Computed values

monoclinic Ge$_2$SSe (P2$_1$/m, #11), free-standing 2D crystal, 3 layers
functional: DFT-LDA
calculated minimum vertical band gap: 1.100 eV
experimental value: bulk Ge2SSe (alloy, Pnma): smallest direct gap 1.38 eV (polarised absorption and photoreflectance)

CdI2-type hafnium(IV) selenide, free-standing 2D crystal, 4 layers
functional: PBE+D3(BJ)
energy of cleavage: 0.45 J/m2

tetragonal nickel(II) chromite
functional: r2SCAN+U
maximum atomic magnetic moment μ$_{max}$: 2.44 Bohr magnetons
magnetization: 0.16 T
experimental value: saturation moment per atom 0.04286 μB (distorted spinel, powder, magnetization); NiCr2O4 (Fddd): ordered moment 1.83 μB (for Ni, 2 K, neutron powder diffraction)

hcp zinc metal (P6$_3$/mmc, #194), +2.4% biaxial strain in the (0001) plane
functional: r2SCAN meta-GGA
remark: doubtful
average v$_F$: 12.73 10⁵ m/s

α-titanium nitride bromide (Pmmn, #59), +0.75% biaxial strain in the (001) plane
functional: PBE+D3(BJ)
lowest Γ-point phonon frequency excluding acoustic modes (imaginary reported as negative): 69.48 cm⁻¹

L21 YPd$_2$In, pH: 7
functional: a Pourbaix diagram (r2SCAN, with tabulated energies of ions and oxides)
ΔG$_{pbx}$ (pH 7, 1.23 V): 3.19 eV/atom
fraction of non-O, non-H atoms dissolved or released as gas at pH 7 and 1.23 V: 0.0 %
volume of O-bearing solid corrosion products normalized to the volume of material consumed (pH 7, 1.23 V): 1.9

tetragonal CaNH (calcium imide) (P4/nmm, #129)
functional: rev-vdW-DF2
mean atomic volume: 12.5 Å³/atom

rock-salt ZrN (Fm-3m), at 5 GPa
functional: r2SCAN meta-GGA
N(E) within ~0.2 eV of E$_F$: 0.317 states/eV per atom
average v$_F$: 10.64 10⁵ m/s
Drude plasma energy ħω_p averaged over directions: 9.039 eV
orientationally averaged ρλ figure of merit: 6.591 10⁻¹⁶ Ω m²
experimental value: ZrN (Fm-3m): plasma energy 7.35 eV (film, 295 K, Drude-Lorentz fit to published optical spectra)

zuktamrurite (iron diphosphide)
functional: r2SCAN meta-GGA
ρ: 5.19 g/cc
E$_{compound}$ − E$_{competing}$ phases: -37 meV/atom
cohesive energy: 4.25 eV/atom
experimental value: density 5.12 g/cm³ (X-ray)

tetragonal Ca$_4$Ag$_4$Cd intermetallic (I4/mmm, #139)
functional: r2SCAN meta-GGA
formation energy: -0.29 eV/atom

CuAu-ordered GaAlN$_2$ (P$\bar{4}$m2, #115), +1% biaxial strain in the (001) plane
functional: DFT (PBEsol)
bulk modulus B: 188 GPa

L21 ScNi$_2$Sn
functional: DFT (PBE)
net magnetic moment μ: 0.00 μB/atom

L21 Ni$_2$VGa
functional: r2SCAN+rVV10
ρ: 8.43 g/cc
E$_{compound}$ − E$_{competing}$ phases: 12 meV/atom
cohesive energy: 4.76 eV/atom
Fermi-level density of states: 0.71 per eV per atom

cubic ScCu$_2$Al intermetallic (Fm$\bar{3}$m, #225)
functional: r2SCAN meta-GGA
intrinsic resistivity at 300 K: 13.6 μΩ cm

hexagonal hafnium molybdenum nitride (HfMoN$_2$) (P$\bar{6}$m2, #187)
functional: DFT (PBE)
lowest Γ-point phonon frequency excluding acoustic modes (imaginary reported as negative): 88.20 cm⁻¹

SnSiCS, free-standing 2D crystal, two layers, parallel, Sn over S
functional: MACE-MPA-0+D3(BJ) (machine-learned potential)
bilayer binding energy: 0.204 J/m2

GeH (P-3m1), sheet, 1 layer
functional: DFT-LDA
energy of cleavage: 0.16 J/m2

trigonal MoZr$_2$C$_2$N (P3m1, #156)
functional: DFT (PBEsol)
remark: without LO-TO splitting
highest-frequency Γ mode without LO–TO splitting: 610 cm⁻¹

rock salt zinc(II) oxide (Fm$\bar{3}$m, #225), at 3 GPa
functional: DFT (PBEsol)
m$_h$* (harmonic average over directions): 0.749 m_e
polycrystalline shear modulus in the Voigt-Reuss-Hill approximation: 73.43 GPa
E$_{VRH}$: 196.4 GPa
single-crystal elastic constant C11: 281.7 GPa
single-crystal elastic constant C12: 160.4 GPa
experimental value: ZnO (P63mc) at ambient pressure: Young's modulus 124 GPa (298 K); ZnO (wurtzite, P63mc) at ambient pressure: hole mass 0.59 m_e (single value), shear modulus 46.3 GPa (single crystal, 298 K, Hill average from single-crystal constants, ultrasonic pulse)

α-Sn (Fd-3m), +4.5% biaxial strain in the (001) plane
functional: LDA (VWN)
N(E) within ~0.2 eV of E$_F$: 0.139 states/eV per atom

perovskite potassium trifluorozincate (Pm$\bar{3}$m, #221), -2.25% uniaxial strain along [001], other dimensions held
functional: DFT (PBE)
ΔE vs. the undeformed cell: 3.440 meV/atom
tension-positive uniaxial stress: -3.052 GPa

cubic titanium aluminum carbide (Ti$_3$AlC) (Pm$\bar{3}$m, #221)
functional: DFT (PBE)
lowest Γ-point phonon frequency excluding acoustic modes (imaginary reported as negative): 222.1 cm⁻¹

rhombohedral Na$_3$SCl (R3c, #161)
functional: r2SCAN+rVV10
ρ: 1.80 g/cc
E$_{compound}$ − E$_{competing}$ phases: 92 meV/atom
cohesive energy: 3.09 eV/atom

PdRhTe2I2 (C2/m)
functional: r2SCAN+rVV10
calculated E$_{gap}$: 0.00 eV